DFT results

[r²SCAN+SOC] chondrodite Mg₅Si₂O₈F₂, hole carriers: thermopower S with 1e+18 carriers/cm³ at 900 K = 798 μV K⁻¹, thermopower S with 1e+19 carriers/cm³ at 900 K = 600 μV K⁻¹, thermopower S with 1e+20 carriers/cm³ at 900 K = 401 μV K⁻¹, thermopower S with 1e+21 carriers/cm³ at 900 K = 204 μV K⁻¹
[DFT-r2SCAN] Y₅Ru₄In (P4/mmm): ⟨V_Bader⟩(Y) = 15.1 Å3, ⟨V_Bader⟩(Ru) = 25.7 Å3, ⟨V_Bader⟩(In) = 31.8 Å3
[r²SCAN+DMFT at 600 K with U = 7 eV] Ti₂O₃ (C2/c), u: 7.0, double counting: following, bands: r2scan, kelvin: 600: smaller of the magnetic-ion shares of the valence and conduction band edge states in DMFT, taken as 0 when no gap exists or a wide band sets it = 0.00 %
[r²SCAN+rVV10] half-Heusler ScRhTe: mass density = 7.47 g cm⁻³, decomposition energy (negative if stable) = -77 meV/atom, cohesion energy = 5.35 eV atom⁻¹
[DFT-r2SCAN] SrZrF6 (Fm-3m): lowest optical-branch frequency at the BZ center (negative for an imaginary mode) = 19.33 1/cm
[DFT-r2SCAN] LaFeBC (P4/nmm): log-log slope of magnetic moment versus volume = 0.88, bulk modulus of elasticity = 115 GPa
[r²SCAN shifted to the HSE06 gap] ordered Cs₀.₇₅Rb₀.₂₅Au (Pmmm): refractive index na at 589 nm = 3.06, RI at 589 nm (along b) = 3.03, refractive index n in the crystallographic c direction at λ = 589 nm = 3.04
[PBEsol+D3] C₂₀H₂₀AsF₆O₄S₁₂ (P1̄), 1 GPa: DOS near EF (about ±0.4 eV) = 0.071 states/eV per atom
[optB88-vdW] Ni5Pt3Si4 (I-42m): E_f = -0.49 eV atom⁻¹
[DFT-r2SCAN] YRuIrP2 (I-4m2): R at λ = 450 nm = 43 %, R at λ = 550 nm = 48 %, R at λ = 633 nm = 55 %, R at λ = 650 nm = 55 %
[HSE06+SOC] Rb₂Mg(H₂P₂O₇)₂·2H₂O (P1̄), conduction electrons: thermopower S with 1e+18 carriers/cm³ at 300 K = -406 μV K⁻¹, thermopower S with 1e+19 carriers/cm³ at 300 K = -215 μV K⁻¹, thermopower S with 1e+20 carriers/cm³ at 300 K = -70 μV K⁻¹
[DD-RSH-CAM] BiBO₃ (P2₁/c), lead substituting for bismuth: ε(+1/−1) − Ev = 1.43 eV, Ec − ε(+1/−1) = 3.95 eV
[r²SCAN+rVV10] BiTi₂Se₆ (C2/m): imaginary part of the interband dielectric function at 0.5 eV = 18, imaginary part of the interband dielectric function at 0.75 eV = 11, imaginary part of the interband dielectric function at 1 eV = 7.3, imaginary part of the interband dielectric function at 1.25 eV = 10, imaginary part of the interband dielectric function at 1.5 eV = 18, imaginary part of the interband dielectric function at 2 eV = 10
[DFT-r2SCAN] Cu2Ge (P4/nmm): worst-axis resistivity scaling figure of merit ρ0 × λ = 9.79 ×10⁻¹⁶ Ω m²
[DFT-r2SCAN] Sr₂FeO₃S (P4/nmm): degree of spin polarization of the current = 86 %
[MACE-MPA-0 (machine-learned potential)] Zn4SSe3 (Cm): lowest optical-branch frequency at the BZ center (negative for an imaginary mode) = 58.18 1/cm
[DFT-r2SCAN] Zr3CoCu2 (Cmmm): real part of the relative permittivity at 633 nm = -1.2, absorptive part ε2 of the complex permittivity for 633 nm light = 15
[r²SCAN+U] BiCoVO5 (P-1): ratio of bulk to shear moduli (K/G) = 1.86, longitudinal speed of sound = 4.16 km s⁻¹, transverse sound velocity = 2.33 km s⁻¹, Debye sound velocity vD = 2.59 km s⁻¹, T_Debye = 323 K, κ_min = 0.86 W/m-K
[r²SCAN+U] RbMnPuBr₆ (P3̄1c): net magnetic moment μ = 0.00 μB per atom
[DFT-r2SCAN] TiFeP (P6̄2m): elastic constant C11 = 333 GPa, elastic constant C12 = 98.5 GPa, elastic constant C13 = 128 GPa, elastic constant C33 = 292 GPa, elastic constant C44 = 146 GPa
[DFT-r2SCAN] Sr₂Co₂CP₂ (C2/m): EFG tensor eigenvalue Vzz for Sr = 2.52 ×10²¹ V/m², EFG asymmetry (Sr) = 0.83, Sr quadrupolar coupling constant CQ (absolute value) = 18.6 MHz, frequency of the uppermost Sr NQR line = 2.92 MHz, EFG tensor eigenvalue Vzz for Co = 3.40 ×10²¹ V/m², EFG asymmetry (Co) = 0.16
[r²SCANh] LuNi₂B₂C (I4/mmm): C33 = 318 GPa, C44 = 64.3 GPa, C66 = 144 GPa [experiment: C33 306.8 GPa (77 K, ultrasonic phase method), C44 59.7 GPa (77 K, ultrasonic phase method), C66 157.1 GPa (77 K, ultrasonic phase method)]
[r²SCAN+rVV10] Pb(001)/rock salt-type NbC(110) interface: separation work = 2.02 J/m^2, adhesion energy Wad (capped at twice the metal's surface energy) = 0.93 J/m^2, Young's contact angle = 0 degrees, interface distance d_int = 2.17 Å
[r²SCAN+rVV10] ZrNi₄P₂ (P4₂/mnm), (001) surface, 8.9 Å thick layer: vacuum work function = 4.54 eV